r2SCAN with HSE06 band edges gives S vacancy in KAg5S3 (space group P-62c) (site 6h at 0.09 0.87 0.25) (remark: further charges may be stable) a transition level above valence band (+1/0) of 0.35 eV and a transition level below conduction band (+1/0) of 0.86 eV. r2SCAN meta-GGA predicts that Tm2Ni3Si5 (space group Ibam) has an elastic constant (C11) of 240 GPa, an elastic constant (C12) of 120 GPa, an elastic constant (C13) of 102 GPa, an elastic constant (C22) of 244 GPa, an elastic constant (C23) of 94.2 GPa and an elastic constant (C33) of 230 GPa. r2SCAN+rVV10 shifted to the HSE06 gap gives C13H9NO6 (space group P-1) a refractive index at 589 nm (at 35° from b) of 1.57, a refractive index at 589 nm (at 42° from a) of 1.97 and a refractive index at 589 nm (at 48° from c) of 2.71. r2SCAN meta-GGA gives Ba2RhHfO6 (space group Fm-3m) a site moments (Rh) of 0.49 μB and a site moments (O) of 0.07 μB. r2SCAN+U, by a search for non-collinear orders predicts that MoOF (space group Pmn2_1) has a net moment with spins free to turn of 0.00 μB per formula unit. r2SCAN meta-GGA gives Sr3AuIn3 (space group C2/m) a volume of 31.9 Å³/atom. r2SCAN+rVV10 with HSE06 band edges gives a N substitutional on Te in scandium sesquitelluride (space group Fddd) (site 16e at 0.38 0.12 0.12) a transition level above valence band (0/-1) of 0.01 eV and a transition level below conduction band (0/-1) of 0.59 eV. r2SCAN meta-GGA predicts that Sr2CaMg3 (space group P4/mmm) has a field gradient Vzz (Sr) of -0.88 ×10²¹ V/m², a field gradient's asymmetry (Sr) of 0.00, a quadrupole coupling size (Sr) of 6.45 MHz, a highest NQR line (Sr) of 1.08 MHz, a field gradient Vzz (Ca) of 0.63 ×10²¹ V/m² and a field gradient's asymmetry (Ca) of 0.00. r2SCAN meta-GGA gives breyite (monocalcium silicate) (space group P-1) a strongest Raman line of 657 cm-1, a strongest Raman line percent of area of 25, a strongest Raman line efficiency of 30 ×10⁻⁹ per cm per sr, a total Raman efficiency of 120 ×10⁻⁹ per cm per sr and a mean electronic permittivity of 2.80. GW (G₀W₀@HSE06) predicts that C2H4N2Se2 (space group P21/c) has a calculated smallest direct gap of 4.027 eV. r2SCAN+rVV10 gives AuPS2 (space group Pm) a calculated least direct gap with spin-orbit coupling of 0.97 eV. r2SCAN+rVV10 gives Rb3Sc3TiS8 (space group R-3m) a mean Bader basin volume (Rb) of 26.4 Å³, a mean Bader basin volume (Sc) of 10.1 Å³, a mean Bader basin volume (Ti) of 9.1 Å³ and a mean Bader basin volume (S) of 30.0 Å³. r2SCAN meta-GGA gives calcium gadolinium aluminate (space group I4mm) a nearest neighbours (Al–O) of 1.83 Å, a nearest neighbours (Ca–O) of 2.26 Å and a nearest neighbours (Gd–O) of 2.26 Å. the study of adsorption in HSE06 (starting from r2SCAN's structures) gives the HgIn4P4S (11-20) surface (space group R3m) an adsorption energy of O by HSE06 of 1.00 eV, an adsorption energy of S by HSE06 of 0.10 eV and an adsorption energy of O less that of S by HSE06 of 0.90 eV. r2SCAN meta-GGA predicts that Mn2AlAu (space group P4/mmm) has a density of states within about 0.2 eV of the Fermi level of 0.698 states/eV per atom, a mean Fermi velocity of 3.405 10⁵ m/s, a spin polarisation near the Fermi level of -39.89 % and a largest spin moment on one atom of 3.449 μB. r2SCAN+rVV10 predicts that CrHfNSe2 (space group P2_1/m) has a net moment of 0.00 μB/atom. r2SCAN+U+rVV10 gives SnMo2O6 (space group Pmn21) a density of 6.43 g/cm³, an energy above competing phases of 11 meV/atom and a states at Fermi level of 0.07 per eV per atom. r2SCAN meta-GGA gives Mg2InNbO6 (space group R3) an electrons per atom (filled shells, In 5s) of 0.6, a band centre from the valence band top (filled shells, In 5s) of -4.87 eV, an electrons per atom (filled shells, In 5p) of 0.7, a band centre from the valence band top (filled shells, In 5p) of -3.21 eV, an electrons per atom (filled shells, Nb 4d) of 2.5 and a band centre from the valence band top (filled shells, Nb 4d) of -3.52 eV. r2SCAN meta-GGA gives tetragonal strontium titanium oxide a bulk over shear modulus of 1.65, a longitudinal sound speed of 8.12 km/s, a transverse sound speed of 4.70 km/s, a mean sound speed of 5.22 km/s, a Debye temperature of 680 K and a minimum lattice thermal conductivity of 1.9 W/(m K). In the lab, it shows a Debye temperature of 495 K (single crystal, calorimetric, relaxation calorimetry). In the lab, SrTiO3 (perovskite, Pm-3m) shows a longitudinal speed of sound of 8.03 km/s (isotropic aggregate value) and a transverse speed of sound of 4.77 km/s (isotropic aggregate). HSEsol gives zinc-blende gallium(III) antimonide a calculated least direct gap of 0.89 eV, a calculated band gap with spin-orbit coupling of 0.65 eV, a density of 5.67 g/cm³ and an energy above competing phases of -228 meV/atom. Measurements on it find a band gap of 0.7 eV (ZnS type, 298 K), a band gap of 0.81 eV (zincblende, 4 K) and a density of 5.619 g/cm³ (single crystal, 293 K). MS0 predicts that C18H12ClN3O3 (space group P-1) has a calculated band gap of 2.31 eV. DFT (PBEsol) predicts that Cd3HgZn2Te6 (space group Cm) (+1% biaxial strain in the (100) plane) (remark: without LO-TO splitting) has a top optical phonon of 175 cm-1. r2SCAN+rVV10 gives a cubic scandium monosulfide (100)/monoclinic bismuth vanadate (010) junction (remark: this method failed a lab check: work of separation) a work of separation of 1.74 J/m². PBEsol+SOC gives Co4Si (space group I4/m) (spins ferromagnetic) a net moment of 0.91 μB/atom. r2SCAN meta-GGA gives SrRhBi (space group P2_1/c) a calculated band gap of 0.00 eV. HSE06 hybrid DFT predicts that fluoborite (Mg3(BO3)F3) has a calculated least direct gap of 7.61 eV. HSE06 + SOC gives p-type conduction in CaLa2O4 (space group Pnma) a Seebeck coefficient at 600 K (doping 1e+18 per cm³) of 704 μV/K, a Seebeck coefficient at 600 K (doping 1e+19 per cm³) of 506 μV/K, a Seebeck coefficient at 600 K (doping 1e+20 per cm³) of 309 μV/K and a Seebeck coefficient at 600 K (doping 1e+21 per cm³) of 123 μV/K. r2SCAN meta-GGA predicts that rhombohedral neodymium aluminium borate has a nearest neighbours (B–O) of 1.36 Å, a nearest neighbours (Al–O) of 1.85 Å and a nearest neighbours (Nd–O) of 2.38 Å. r2SCAN+rVV10 predicts that CaSbS2I (space group C2/m) has a hole density of states mass of 1.9 m_e, an effective density of valence states at 300 K of 6.7e+19 per cm³ and a distance to the next valence band of 0.01 eV. r2SCAN meta-GGA predicts that La3Ni2Sn2 (space group Immm) has an interband ε2 (0.5 eV) of 45, an interband ε2 (0.75 eV) of 35, an interband ε2 (1 eV) of 26, an interband ε2 (1.25 eV) of 23, an interband ε2 (1.5 eV) of 23 and an interband ε2 (2 eV) of 14. HSE06 hybrid DFT gives MnP-type iridium monosilicide (space group Pnma) (+1.5% uniaxial strain along [010]) a density of states within about 0.2 eV of the Fermi level of 0.302 states/eV per atom. r2SCAN meta-GGA gives FeGaAl (space group Pmmm) a shear modulus of 72 GPa and a Young's modulus of 177 GPa.